{"compound": "corundum-type Co4Nb2O9", "lab value": "ordered moment = 2.52 μB (trigonal, for Co, neutron diffraction)", "method": "r²SCAN+rVV10", "spin magnetic moment of Co [μ_B]": 2.52}